First-principles data

orthorhombic MnCo3Ga2 (Cmmm)
functional: DFT-r2SCAN
lowest antisite pair formation energy: 0.03 eV

TiSe/6H-SiC(000-1)
functional: DFT-r2SCAN
interface energy E_int: 1.99 J/m2

pyrite-type PtSb2
functional: DFT-r2SCAN
K0: 118 GPa

rhombohedral Rh4Zn3In (R-3m)
functional: DFT-r2SCAN
indium electric field gradient (Vzz): 0.93 ×10²¹ V/m²
η of the EFG at In: 0.00
modulus of the indium nuclear quadrupole coupling e²Qq/h: 17.3 MHz
highest ν_NQR(In): 2.88 MHz

Cu2Zn0.083Mg0.917SiSe4 (Pmn21), random alloy
functional: DFT-r2SCAN
mean nearest-neighbor Zn–Se bond distance: 2.49 Å
mean nearest-neighbor Mg–Se bond distance: 2.59 Å

HgCd3S4 (P-43m), interstitial H, in the growth that favours it most
functional: r2SCAN+rVV10 with HSE06 band edges
formation energy ΔEf with the Fermi level at the center of the bandgap: 0.87 eV

hexagonal CaCdGe (P-62m)
functional: DFT-r2SCAN
Ca 3d PDOS at EF (states/eV/Ca atom): 0.026
Cd 4d PDOS at EF (states/eV/Cd atom): 0.002
Ge 4s PDOS at EF (states/eV/Ge atom): 0.007
Ge 4p PDOS at EF (states/eV/Ge atom): 0.055

trigonal DyH3
functional: DFT-r2SCAN
shear modulus G: 59.7 GPa
tensile modulus: 145 GPa
ν: 0.22
crystal density: 7.26 g/cm³
bulk modulus B: 84.5 GPa
elastic anisotropy (universal index): 0.55
measured: DyH3 (hexagonal, P-3c1): density 7.1 g/cm³ (298 K)

rhombohedral BiSb3 (R-3m)
functional: r2SCAN+rVV10
K0: 38 GPa

tetragonal Y2Pt3AuGe4 (P-4m2)
functional: DFT-r2SCAN
CIELAB lightness: 72
CIE a*: 8
b* coordinate in CIELAB colour space: 1
colour coordinate C* (CIELAB): 8

trigonal CaZn2F6 (P-31m), temperature: 300 K
functional: DFT-r2SCAN
κL ∥ a (within one 100 nm grain): 4.3 W m⁻¹ K⁻¹
lattice thermal conductivity along the b axis within a single 100 nm grain: 4.3 W m⁻¹ K⁻¹
phonon thermal conductivity in the c direction inside one 100 nm grain: 3.1 W m⁻¹ K⁻¹

orthorhombic Fe5Ni (Cmmm)
functional: r2SCAN+rVV10
r2SCAN+rVV10 work of adhesion Wad with Zn(0001): 3.33 J/m2

γ-Y2Si2O7 (P21/c), interstitial Si (Si_i), growth conditions most conducive to defect formation
functional: r2SCAN with HSE06 band edges
remark: further charges may be stable
E_form at the VBM (q = -2): 15.06 eV
E_form at the VBM (q = -3): 22.30 eV
E_form at the VBM (q = -4): 28.63 eV

orthorhombic Hf3Co2Ir (Cmmm)
functional: r2SCAN + spin-orbit coupling
mL(Co) with spins along the c direction: 0.070 μ_B
orbital moment μL of Co for b-axis magnetisation: 0.069 μ_B

melilite-type Ba2CoGe2O7
functional: r2SCAN+U
largest on-site spin moment (sphere-integrated): 2.52 μ_B
average spin splitting within 1 eV below the valence band maximum: 0.000 eV
average spin splitting within 1 eV above the conduction band minimum: 0.001 eV
energy change from the most favourable altermagnetic order to the most favourable competing order: 0.1 meV per magnetic atom
measured: ordered moment 2.7 μB (melilite type, orthorhombic Cmm2 description, single crystal, for Co, 4 K, spherical neutron polarimetry)

monoclinic Sr2LaPtO6(001) surface (P21/c), O termination above 2 Sr
functional: DFT-r2SCAN
work function Φ: 3.69 eV

CrSnSbO6 (P42nm)
functional: r2SCAN+U
stiffness coefficient c11: 276 GPa
stiffness coefficient c12: 186 GPa
stiffness coefficient c13: 148 GPa
stiffness coefficient c33: 464 GPa
stiffness coefficient c44: 114 GPa
stiffness coefficient c66: 218 GPa

orthorhombic Sc4Cu3Au (Pmmm)
functional: DFT-r2SCAN
plasma frequency: 4.83 eV
root-mean-square Fermi velocity: 5.02 ×10⁵ m/s
ρλ: 11.1 ×10⁻¹⁶ Ω m²
minimum plasma frequency: 4.56 eV
largest intraband plasma frequency: 5.23 eV
ρλ product along the best axis: 9.31 ×10⁻¹⁶ Ω m²

monoclinic Ca3Sc2Bi4 (C2/m)
functional: r2SCAN+rVV10
N(EF): 0.11 per eV per atom

monoclinic Zr2TiSnS2Se6 (Cm), SL with (m, n) = (1, 1)
functional: r2SCAN+D3(BJ)
average distance between Sn and its 6 nearest neighbours: 2.664 Å
average distance between Ti and its 6 nearest neighbours: 2.542 Å

orthorhombic LaCu2Al3 (Cmcm)
functional: DFT-r2SCAN
Im ε_inter at ħω = 3 eV: 18
Im ε_inter at ħω = 5 eV: 8.4

anti-Ruddlesden-Popper Ca4P2O(001) with a cubic ScPt3(100) overlayer
functional: r2SCAN+rVV10
remark: this method failed a lab check: work of separation
ideal work of separation: 1.90 J/m2

monoclinic La3AlGe (C2/m)
functional: DFT-r2SCAN
aluminum electric field gradient (Vzz): -0.77 ×10²¹ V/m²
η of the EFG at Al: 0.76
modulus of the aluminum nuclear quadrupole coupling e²Qq/h: 2.75 MHz
highest ν_NQR(Al): 0.756 MHz
germanium electric field gradient (Vzz): -2.69 ×10²¹ V/m²
η of the EFG at Ge: 0.25

tetragonal Y2CrO6 (I-42m)
functional: DFT-r2SCAN
largest longitudinal component of the piezoelectric stress tensor in any direction: 0.80 C/m²
magnitude of the piezoelectric charge constant under hydrostatic pressure: 0.0 pC/N
highest longitudinal piezoelectric coefficient g: 245 mV m/N
highest electromechanical coupling constant K² (thickness mode): 3.2 %
maximum e31,f of a clamped film: 2.09 C/m²